Compound	Space group	Method	Scattering efficiency of the strongest Raman-active phonon [×10⁻⁹ per cm per sr]	Raman scattering efficiency dS/dΩ summed over all modes [×10⁻⁹ per cm per sr]	Isotropic average of the electronic dielectric tensor	expt.
rock-salt ScN	Fm-3m	r2SCAN meta-GGA	0	0	10.24	ScN (Fm-3m): electronic permittivity = 8.3 (film, spectroscopic ellipsometry)